In the lab, unstrained ZnCdSe2 (alloy, F-43m) shows a band gap of 2.1 eV (experimental value quoted from Adachi's 2009 compilation). ZnCdSe2 (R3m, no. 160) (+4.5% biaxial strain in the (0001) plane) was studied in GGA-PBEsol, where its calculated Eg^dir equals 0.610 eV.